Task: estimate the r2SCAN meta-GGA result for fergusonite gadolinium orthoniobate (GdNbO4).
Answer: static-lattice bulk modulus 140 GPa, isobaric heat capacity at room temperature 117.0 J/(mol K) and specific heat capacity at room temperature 0.373 J g⁻¹ K⁻¹
Experiment gives it a bulk modulus of 164 GPa (powder, high-pressure X-ray diffraction).